Simulation summary

## RbFeO2 (rubidium ferrite) [P21]
r²SCAN+U results
bulk modulus: 35 GPa

## CoTi4P6O24 [R-3]
r²SCAN+U results
bulk modulus: 119 GPa

## CoSc2Si2 [C2/m]
r2SCAN results
bulk modulus: 121 GPa

## Mg2Ag8Sb [C2/m]
r2SCAN results
bulk modulus: 85 GPa

## Nb4Ba5LiO15 [R-3m]
r2SCAN results
bulk modulus: 132 GPa

## smithsonite (zinc carbonate)
r²SCAN, Reuss's bound, as under hydrostatic pressure results
bulk modulus: 130 GPa
measured: bulk modulus = 124 GPa (compression equation of state)

## MgMn2O4 [Cm]
r²SCAN+U results
bulk modulus: 163 GPa
measured: MgMn2O4 (tetragonal spinel, I41/amd): bulk modulus = 156 GPa (high-pressure synchrotron powder XRD)

## Rb2AsGeH [P21/m], same cell size and shape as Rb2AsSnH
PBEsol results
bulk modulus: 12 GPa